Simulation summary

cubic AsB (F-43m, cubic), (C(As)–As(B)) defect complex by HSE06 (remark: As_B–C_As(0) can rearrange into a lower defect; As_B–C_As can rearrange into a lower defect) → E_bind (neutral pair from neutral constituents, isolated defects minus complex) 2.88 eV
AsFeLaO (P4/nmm, tetragonal) by r2SCAN → Pugh's ductility index (B/G) 1.79, longitudinal sound velocity vL 4.71 km s⁻¹, shear-wave speed cs 2.67 km s⁻¹, Debye velocity 2.96 km s⁻¹, Debye temperature (ΘD) 335 K, minimum lattice thermal conductivity κ_min 0.80 W/mK; vs experiment: Debye temperature 320 K (in the orthorhombic, antiferromagnetic phase, from the low-temperature heat capacity, on single crystals)
Ba2O6SrW (C2/m, monoclinic), Se(O) (5-fold site), 1 out of 24 by PBEsol → energy of substitution 3.73 eV
AsGa4Sb3 (210) surface (P-43m, cubic), outermost layer Ga, subsurface 2 Sb, from the bulk band edges by HSE06 → surface IP 4.66 eV
As2O6Pb (P-31m, trigonal), Si(As) by r²SCAN with HSE06 band edges (remark: further charges may be stable) → ZPL energy for electron capture by the 0 charge state 3.66 eV, Franck-Condon shift dFC for capture of an electron by a center of charge 0 1.20 eV, avg. phonon energy (e⁻ capture at q = 0) 72 meV, Huang–Rhys factor (lower bound) for electron capture in the 0 charge state 16.7, classical ΔEb for nonradiative electron capture at charge 0 1.27 eV, peak photon energy emitted if electron capture by the 0 charge state is radiative 2.47 eV
B2 NdCd (110) grown on rhombohedral RbHoO2 (10-14) by r²SCAN+rVV10 → d_min (film–substrate) 2.28 Å, dipole potential step across the interface 2.59 eV
Pd2TiZn (Pmmn, orthorhombic) by r2SCAN → ρλ along the worst axis 17.6 ×10⁻¹⁶ Ω m²
AlCdCuS3 (Cm, monoclinic) by r2SCAN → max. principal κL (300 K, BTE, r2SCAN) 6.93 W/mK
Br3IO2Sr4 (Cm, monoclinic) by r²SCAN+D3(BJ) (remark: doubtful) → mh* (harmonic average over directions) 2.211 m_e
BaNi2O7Sn2 (I4/mmm, tetragonal), at T = 600 K by r²SCAN+U → 50% quantile of the κL-weighted phonon frequency distribution for a 100 nm grain size 117 1/cm, 90% quantile of the κL-weighted phonon frequency distribution for a 100 nm grain size 293 1/cm
O4PbS (Pnma, orthorhombic), p-type conduction by HSE06 with spin–orbit coupling → Seebeck coefficient at 600 K and a carrier concentration of 1e+18 cm⁻³ 712 μV K⁻¹, Seebeck coefficient at 600 K and a carrier concentration of 1e+19 cm⁻³ 514 μV K⁻¹, Seebeck coefficient at 600 K and a carrier concentration of 1e+20 cm⁻³ 321 μV K⁻¹, Seebeck coefficient at 600 K and a carrier concentration of 1e+21 cm⁻³ 156 μV K⁻¹
Ba2Cu2Cm2Ti2O11 (P4/mmm, tetragonal) by r²SCAN shifted to the HSE06 gap → calculated absorption edge offset above Eg 0.28 eV, direct-transition absorption onset at α = 10 × 10⁴ cm⁻¹ 3.17 eV, direct absorption coefficient at 589 nm 0.00 per μm, maximum theoretical PV efficiency for a 0.5-micrometer-thick absorber (direct absorption only) 6.3 %
CsTe2V (C2/c, monoclinic) by PBEsol → cell volume per atom 37.3 Å³ per atom
As2GeK2 (Ibam, orthorhombic), p-type conduction by HSE06 with spin–orbit coupling → Seebeck coefficient at 900 K and a carrier concentration of 1e+18 cm⁻³ 732 μV K⁻¹, Seebeck coefficient at 900 K and a carrier concentration of 1e+19 cm⁻³ 535 μV K⁻¹, Seebeck coefficient at 900 K and a carrier concentration of 1e+20 cm⁻³ 339 μV K⁻¹, Seebeck coefficient at 900 K and a carrier concentration of 1e+21 cm⁻³ 156 μV K⁻¹
Al2O3–Sr3Al interface by r2SCAN (remark: a learned potential made the glass) → metal work function after separation from the dielectric 2.622 eV
HfIn5Rh6 (Cmmm, orthorhombic) by r2SCAN → elastic tensor component C11 265 GPa, elastic tensor component C12 111 GPa, elastic tensor component C13 154 GPa, elastic tensor component C22 265 GPa, elastic tensor component C23 152 GPa, elastic tensor component C33 216 GPa
B3 BeSe, p-type conduction by PBEsol on HSE06 bands with spin–orbit coupling → 300 K drift mobility 260 cm²/Vs, weighted mobility μw at 300 K 220 cm²/Vs, diffusion constant at 300 K 6.7 cm²/s, momentum scattering time (300 K) 84 fs, acoustic-phonon resistivity share ρac/ρ to the nearest 5% 25, conductivity effective mass m*c at T = 300 K 0.57 m_e
KNi2Se2 (I4/mmm, tetragonal) by PBEsol → density 5.441 g cm⁻³, average nearest-neighbour interatomic distance 2.539 Å, lattice constant a 3.872 Å, cell parameter along the c axis 12.80 Å, average Se-site bond length (4 nearest neighbors) 2.344 Å; vs experiment: a = 3.909, c = 13.412 Å (300 K, diffraction)
spinel ZnGa2O4 (Fd-3m), O vacancy by DD-RSH-CAM (remark: further charges may be stable) → (2+/+) level relative to the valence band maximum 4.20 eV, (2+/+) level's depth below the conduction band minimum 1.64 eV, (+/0) level relative to the valence band maximum 4.20 eV, (+/0) level's depth below the conduction band minimum 1.64 eV
CaMg14Zr (P4/mmm, tetragonal) by r2SCAN → shear modulus of elasticity 20.0 GPa, Young's modulus 51.4 GPa, Poisson's ratio ν 0.28, density 2.10 g cm⁻³, bulk modulus 39.4 GPa, universal anisotropy index A^U 6.1
CCo2Si2Y2 (C2/m, monoclinic) by r2SCAN → shear modulus of elasticity 83.7 GPa, Young's modulus 206 GPa, Poisson's ratio ν 0.23, density 5.65 g cm⁻³, bulk modulus 126 GPa, universal anisotropy index A^U 0.47
Lu2In (P63/mmc) by r2SCAN → enthalpy of formation -0.43 eV per atom
tetragonal InGaP2 (100) [zincblende (110)] on top of hexagonal MoSe2 (0001), coincidence cell 2 by r²SCAN+rVV10 with HSE06 band edges → valence band lineup (InGaP2 measured from MoSe2) 0.0343 eV, conduction band lineup (InGaP2 measured from MoSe2) 0.413 eV
ErFe2B2 (I4/mmm) by r2SCAN → average Bader volume of Er 13.0 Å³, average Bader volume of Fe 11.0 Å³, average Bader volume of B 10.9 Å³